* TiAgAl3 (P3m1): r2SCAN meta-GGA bulk resistivity × MFP, c direction 8.504 10⁻¹⁶ Ω m²
* C5H3I2N (Fmm2): DD-PBE0 calculated direct band gap 5.406 eV
* ordered GeSe₀.₇₅S₀.₂₅ (P1̄), sulfur vacancy, growth conditions most conducive to defect formation: r²SCAN+rVV10 with HSE06 band edges formation energy (EF = Eg/2) 1.81 eV
* B₅CaF₃O₇ (Cmc2₁): r2SCAN meta-GGA specific isochoric heat capacity cv at T = 298 K 0.828 J/(g K)
* F₆HgMgNa₂ (R3), ε_[11̄00] = +1%, uniaxial: r2SCAN meta-GGA mean atomic volume 13 Å³/atom
* Na₃NiO₂ (P4₂/mnm): LDA+SOC net magnetic moment μ 0.2 Bohr magnetons per atom
* Ba₃LiO₆Rh (C2/c): HSE06 hybrid DFT calculated energy gap 1.4 eV
* CdRbScSe₃ (P2₁/m): r²SCAN+rVV10 rubidium 4p occupation number per atom 6.0, occupied Rb 4p band center relative to the valence band maximum -10.62 eV, cadmium 4d occupation number per atom 10, occupied Cd 4d band center relative to the valence band maximum -8.33 eV, scandium 3d occupation number per atom 1.6, selenium 4p occupation number per atom 5.0
* AuCa₆Sb₂ (P6̄2m): r²SCAN+rVV10 gold 5d occupation number per atom 9.8, gold 5d band centre (filled states only, Fermi level at zero) -4.46 eV, antimony 5s occupation number per atom 1.8, antimony 5s band centre (filled states only, Fermi level at zero) -9.36 eV, antimony 5p occupation number per atom 5.0, antimony 5p band centre (filled states only, Fermi level at zero) -2.53 eV
* rutile TiO2 (P42/mnm), O vacancy: DD-RSH-CAM (remark: further charges may be stable) ZPL position for hole capture by a center of charge +1 3.28 eV, relaxation energy for hole capture in charge state +1 1.03 eV, mean phonon energy ħω for hole capture at q = +1 83 meV, S (Huang–Rhys, lower bound) for h⁺ capture at q = +1 12.4, emission peak energy for radiative hole capture in charge state +1 2.25 eV
* Ag₃P₂Rb₃ (R3̄m): r²SCAN+rVV10 highest lattice vibrational frequency 332 1/cm, zone-center wavenumber νLO of the highest longitudinal mode 332 1/cm, mean vibrational frequency 121 1/cm, Debye temperature from the mean phonon frequency 233 K, largest phonon DOS gap 100 1/cm, zero-point vibrational energy (ZPVE) 22.6 meV per atom
* Co7Ag (P-6m2): r2SCAN meta-GGA mass density 9.389 g/cm^3, mean NN distance 2.472 Å, lattice constant a 5.099 Å, c-axis length 4.088 Å, mean bond length between the Ag site and its 12 nearest neighbours 2.558 Å
* Cu₂GeSe₀.₇₃₃S₂.₂₆₇ (Imm2), chemically disordered alloy: HSE06 hybrid DFT band gap from the valence band maximum to the conduction band edge near k = (0, 0.97, 0.12) 0.70 eV, band gap from the valence band maximum to the conduction band edge near k = (0, 0.42, 0.02) 0.77 eV, band gap from the valence band maximum to the conduction band edge near k = (0, 0.76, 0) 0.79 eV
* zirconium mononitride (P6̄2m): HSE06 hybrid DFT mean atomic volume 13 Å³/atom [experiment: ZrN (Fm-3m): volume 11.99 Å³/atom (diffraction)]
* O in an interfacial interstitial site of the GaAs/Ge(001) heterostructure, 1.55×10¹⁴/cm²: HSE06 hybrid DFT (remark: a nearly equal site gives another shift) interstitial energy in the germanium interior with respect to the main interface site 0.11 eV, relative energy of the interface interstitial (main interface site as zero) 0.00 eV, energy difference, bulk interstitial in GaAs minus principal interface site 0.55 eV
* Ca₃MgMnO₆ (R3̄c), T = 600 K: r²SCAN+U lattice thermal conductivity κL of an individual 100 nm crystallite along the a axis 2.9 W m⁻¹ K⁻¹, b-axis lattice thermal conductivity of a single 100 nm grain 2.9 W m⁻¹ K⁻¹, lattice thermal conductivity along the c axis within a single 100 nm grain 4.5 W m⁻¹ K⁻¹
* Ba₂BiCu₄O₈ (Cmmm): r²SCAN+U N_5d(EF) of Ba in states/(eV·Ba atom) 0.016, N_6s(EF) of Bi in states/(eV·Bi atom) 0.14, N_6p(EF) of Bi in states/(eV·Bi atom) 0.001, N_3d(EF) of Cu in states/(eV·Cu atom) 0.16, N_2p(EF) of O in states/(eV·O atom) 0.18
* zinc metaarsenite (P4₂/mbc): r2SCAN meta-GGA root mean square atomic displacement (Zn, ∥ c, 298 K) 0.074 Å, rms displacement of Zn perpendicular to c at 298 K 0.116 Å, root mean square atomic displacement (As, ∥ c, 298 K) 0.088 Å, rms displacement of As perpendicular to c at 298 K 0.099 Å, root mean square atomic displacement (O, ∥ c, 298 K) 0.085 Å, rms displacement of O perpendicular to c at 298 K 0.122 Å
* Se₈SiTa₄ (F4̄3m): GGA-PBEsol mean atomic volume 21 Å³/atom
* magnesium tungsten oxide (P2/c): r2SCAN meta-GGA shear modulus μ 42.8 GPa, Young's modulus E 116 GPa, Poisson's coefficient ν 0.35, mass density 6.19 g/cm^3, bulk modulus (K) 125 GPa, A^U 0.74 [experiment: density 6.89 g/cm³, bulk modulus 160 GPa (wolframite, powder, high-pressure x-ray diffraction)]
* perovskite CaO₃Os: r2SCAN meta-GGA electric field gradient (EFG) Vzz at calcium nuclei -1.91 ×10²¹ V/m², asymmetry parameter of the electric field gradient at Ca 0.17, Ca quadrupolar coupling constant CQ (absolute value) 1.88 MHz, highest Ca NQR frequency 0.403 MHz
* Cd₆S₅Se (Pmm2): Stillinger-Weber (force field) GH 39.64 GPa, Hill Young's modulus EH 97.39 GPa, isotropic Poisson ratio (VRH) 0.228, vL (polycrystal) 4.746 km s⁻¹, S-wave velocity of the polycrystalline material 2.816 km s⁻¹, Debye temperature derived from elastic moduli 316.3 K
* BaFTe (P4/nmm): r2SCAN meta-GGA net magnetic moment μ 0.0 Bohr magnetons per atom
* C₃Ge₃Si₈Sn₂ (Pm), at 4.5 GPa: HSE06 hybrid DFT calculated energy gap 0.0 eV